t-ZrO$_2$ by Boltzmann equation in r2SCAN => proportion of κ$_L$ due to wave-like phonon tunnelling at 300 K (Boltzmann equation, r2SCAN) 8.69 %, ratio of maximum to minimum directional lattice thermal conductivity at 300 K from the Boltzmann transport equation with the r2SCAN functional 1.38, smallest principal value of the lattice thermal conductivity tensor at 300 K from the Boltzmann transport equation with r²SCAN 4.35 W/mK, average frequency-normalised phonon linewidth at 300 K (Boltzmann transport, r2SCAN) 5.10 %, average κ$_L$ at 300 K (BTE, r2SCAN) 5.45 W/mK, direction-averaged κ$_L$ (r2SCAN, 300 K, 20 nm grains) 3.99 W/mK; vs measured: thermal conductivity = 2.5 W/(m K) (tetragonal, ceramic, 293 K, Y2O3-stabilised (Y-TZP))
Y$_2$O$_3$ glass, point defect C$_\text{Y}$ by HSE06 (remark: this method missed its lab check; a learned potential made the glass) => σ[ε$_{vert}$(0→+1) − E$_{VBM}$] over sites 1.26 eV, σ[ε$_{vert}$(-1→0) − E$_{VBM}$] over sites 0.17 eV
Co2Si (Pnma) by revPBE+D3 => unit-cell edge length a 4.780 angstrom, b-axis lattice constant 3.659 angstrom, unit-cell parameter c 6.943 angstrom; vs measured: a = 4.906, b = 3.729, c = 7.09 Å (powder, Guinier X-ray diffraction, on the paper's own axes)
AuGeTe (Pmn2$_1$, no. 31) by r2SCAN+rVV10 => volume-specific absorption cross-section σ$_{abs}$/V of a small sphere in H₂O (400–700 nm) 12 μm²/μm³, volume-specific absorption cross-section σ$_{abs}$/V of a small sphere in H₂O (700–1350 nm) 4.8 μm²/μm³
BaAg$_2$Au$_4$ (I4/mmm, no. 139) by r²SCAN => cell volume per atom 21 Å³ per atom
CrMnFeAs (F-43m) by r²SCAN => real part of the dielectric constant at a wavelength of 633 nm 16, ε$_2$ at 633 nm 31
elpasolite Cs$_2$KGdCl$_6$ by r2SCAN+rVV10 => formation energy from the elements -2.5 eV/atom
Y$_2$CrMnSi$_2$C (Cm, no. 8) by r²SCAN => elastic constant C$_{44}$ 104 GPa, elastic constant C$_{55}$ 83.8 GPa, elastic constant C$_{66}$ 81.5 GPa, elastic constant C$_{15}$ 19.7 GPa, elastic constant C$_{25}$ -2.9 GPa, elastic constant C$_{35}$ -9.8 GPa